Computed values

We ran BLYP on orthorhombic Sr2MgBi2 (space group No. 36) and found that its calculated VBM–CBM gap is 0.72 eV.

We ran r²SCAN+rVV10 on monoclinic BiNiIn2S6 (space group No. 11) and found that its calculated VBM–CBM gap is 0.26 eV.

When monoclinic NiSiSb (space group No. 14) is calculated with HSE06 hybrid DFT, the calculated VBM–CBM gap is 0.00 eV.

We ran HSE06 hybrid DFT on sulvanite Cu3VS4 (space group No. 215) and found that its calculated VBM–CBM gap is 2.04 eV. In the lab, it shows an optical gap of 1.3 eV (at an unstated temperature, by infrared absorption).

We ran HSEsol on trigonal ordered WTiS3.5Se0.5 (space group No. 156) ((0001)-plane biaxial strain: -1.5%) and found that its calculated VBM–CBM gap is 0.00 eV.

When hexagonal Na5AuP2 (space group No. 194) is calculated with HSE06 hybrid DFT, the calculated VBM–CBM gap is 1.00 eV.

When monoclinic GaHfCl5 (space group No. 15) is calculated with HSE06 hybrid DFT, the calculated VBM–CBM gap is 3.57 eV.

When LiHF2 (space group R-3m) is calculated with r2SCAN meta-GGA, the calculated VBM–CBM gap is 9.16 eV.

When monoclinic Ca2Ni2GaSn3 (space group No. 8) (under 0.5 GPa pressure) is calculated with HSE06 hybrid DFT, the calculated VBM–CBM gap is 0.00 eV.

We ran HSEsol on tetragonal ZrGa2Ge (space group No. 139) and found that its calculated VBM–CBM gap is 0.00 eV.

When monoclinic Cs2TeSe4 (space group No. 12) is calculated with r²SCAN+rVV10, the calculated VBM–CBM gap is 1.17 eV.

We ran HSE06 hybrid DFT on monoclinic Mg2ZnS3 (space group No. 9) and found that its calculated VBM–CBM gap is 4.14 eV.

When orthorhombic NaBH4 (space group No. 62) is calculated with HSE06 hybrid DFT, the calculated VBM–CBM gap is 7.85 eV.

When Al3InP4S12Se4 (space group P1) (on the lattice of Al3GaP4S12Se4) is calculated with HSE06 hybrid DFT, the calculated VBM–CBM gap is 3.04 eV.

We ran HSE06 hybrid DFT on RbErBeCl6 (space group P3) (remark: 4f levels left out) and found that its calculated VBM–CBM gap is 6.25 eV.

When monoclinic CaSiO3 (space group No. 12) is calculated with r2SCAN meta-GGA, the calculated VBM–CBM gap is 5.63 eV.